Simulation summary

crystal & space group & case & method & remark & result & observed \\
\hline
LaMgAuSb$_2$ & P3m1 & - & PBE0 & - & calculated band gap E$_g$ 1.04 eV & - \\
Nb$_5$Al$_3$B & P6$_3$/mcm & compare: mixture & PBE against the same mixture & - & PBE energy relative to the mixture of competing phases 17 meV/atom & - \\
Pb$_2$HgTe$_3$ & P$\bar{3}$m1 & - & PET-OMAD-S (machine-learned potential) & - & C$_{11}$ 50.25 GPa; C$_{12}$ 44.91 GPa; C$_{13}$ 37.19 GPa; C$_{33}$ 56.93 GPa; C$_{44}$ 2.81 GPa & - \\
zinc-blende CdTe & F-43m & +3% biaxial strain in the (001) plane, other dimensions held & PET-OMAD-S (machine-learned potential) & - & lowest ω$_{opt}$(Γ) (< 0 if imaginary) 128.6 cm-1 & - \\
Nb$_2$ReOs & Fm$\bar{3}$m & - & PBE0 & - & formation energy from the elements -0.40 eV atom⁻¹ & - \\
VH & I$\bar{4}$m2 & - & r2SCAN & - & maximum on-site magnetic moment 1.05 μB; magnetisation μ$_{0M}$ 0.00 T; magnitude of the spin polarization at the Fermi level 0.0 %; energy of the lowest non-ferromagnetic order relative to the ferromagnetic state -348 meV per magnetic atom & - \\
zinc-blende AlAs & - & +0.5% uniaxial strain along [001] & PBEsol & doubtful & electron effective mass 0.31 m_0 & unstrained AlAs (zinc blende, F-43m): electron mass 0.71 m_e (density-of-states) \\
AlSb on Ge$_5$Sn$_3$ (ε = +0.3%) with cation-first stacking & - & - & PBEsol & - & absolute value of the barrier strain 2.28 % & - \\
Ti2MnGa & P4/mmm & - & r2SCAN & - & density 6.44 g cm⁻³; cohesive energy 4.23 eV atom⁻¹; DOS at the Fermi level 0.29 per eV per atom & - \\
Nb2VCN2 & I4mm & - & PBEsol & - & formation energy from the elements -0.94 eV atom⁻¹ & - \\
ScInN$_2$ & P$\bar{4}$m2 & - & PET-OMat-S (machine-learned potential) & - & lowest ω$_{opt}$(Γ) (< 0 if imaginary) 156.4 cm-1; orientation-averaged phonon thermal conductivity at 300 K 55.98 W/m·K; lattice thermal conductivity κ$_⊥$ (normal to c) at 300 K 64.44 W/m·K; c-axis component of the lattice thermal conductivity tensor at 300 K 39.05 W/m·K; isotropic average of the lattice thermal conductivity tensor at 300 K in the absence of isotopic disorder 56.25 W/m·K & - \\
TiTaNi$_4$ & P4/mmm & - & r2SCAN & - & average volume per atom 12.6 Å3/atom & - \\
FeIr & P4/mmm & - & PBE & - & density 15.58 g cm⁻³; cohesive energy 6.23 eV atom⁻¹; DOS at the Fermi level 0.88 per eV per atom & - \\
BaMg$_5$Sb$_4$ & P$\bar{3}$m1 & - & r2SCAN & - & density 4.22 g cm⁻³; energy relative to competing phases 20 meV/atom; cohesive energy 2.80 eV atom⁻¹ & - \\
Cu3Sn & P63/mmc & - & MACE-MPA-0 (machine-learned potential) & - & average volume per atom 14.5 Å3/atom & Cu3Sn (Cmcm): volume 14.29 Å³/atom (293 K, diffraction) \\
HgZn2S2Te & P3m1 & - & PET-OMAD-S (machine-learned potential) & - & formation energy from the elements -0.42 eV atom⁻¹ & - \\